First-principles data

monoclinic Rb3NaAg2Sb2 (Pm) / r²SCAN+rVV10 / closest Ag–Sb contact distance: 2.69 Å / closest Na–Sb contact distance: 3.44 Å / closest Rb–Sb contact distance: 3.53 Å / closest Rb–Na contact distance: 3.60 Å / shortest Rb–Rb bond length: 3.68 Å
α-SnS, conduction electrons / HSE06+SOC / (S²σ/τ)_max at T = 900 K subject to abs(S) ≥ 100 μV/K: 19 ×10¹⁰ W/(m K² s)
triclinic Mn23FeO32 (P-1) / r²SCAN+U shifted to the HSE06 gap / real part of the refractive index at 589 nm with the electric field 39° off the a axis: 2.06 / real part of the refractive index at 589 nm with the electric field 51° off the a axis: 2.39 / n(589 nm) at 34° from c: 2.43
tetragonal Ba2LaCr2TaO8 (P4/mmm) / r²SCAN+U / elastic constant C11: 346 GPa / elastic constant C12: 86.8 GPa / elastic constant C13: 66.1 GPa / elastic constant C33: 180 GPa / elastic constant C44: 77.9 GPa / elastic constant C66: 107 GPa
tetragonal Ba3Fe2O5Te (P4/mmm) / r2SCAN / Néel temperature T_N: 517 K / magnetic transition temperature (MFA): 1060 K / Weiss constant θ: -1110 K / energy width of the spin-wave spectrum: 115 meV / maximum magnon velocity v_max: 41 km s⁻¹ / minimum spin-wave velocity: 8.0 km s⁻¹
B1 HfN / r2SCAN / elastic constant C11: 610 GPa / elastic constant C12: 120 GPa / elastic constant C44: 125 GPa [measured: C11 679 GPa (295 K, neutron scattering), C12 119 GPa (295 K, neutron scattering), C44 150 GPa (rock salt)]
VRh (Cmmm), +1.5% biaxial strain in the (100) plane / HSE06 / lowest optical-branch frequency at the BZ center (negative for an imaginary mode): 147.7 1/cm
BiPtTe (P213) / r2SCAN / electrical resistivity at 300 K: 35.0 micro-ohm cm